compound	conventional cell volume (measured) [Å³]
GeI2 (hexagonal, P-3m1, 3 atoms per cell, single crystal)	106.8
Mg3Al2Si3O12 (Ia-3d, 160 atoms per cell, diffraction)	1505
Li4MoO5 (P-1, Z = 2, diffraction)	178.3
Na3Zn4As3H12O19 (R3c, hexagonal axes, Z = 6, 298 K, diffraction)	2773
Ba2Cd2As3 (C2/m, 28 atoms per cell, 170 K, diffraction)	798
C7H12N2O3 (P-1, 48 atoms per cell, 173 K, diffraction)	425.1
Ba2CuO2Br (R-3m, hexagonal axes, Z = 3)	466.9
Nb2SnO6 (C2/c, Z = 4, diffraction)	463.3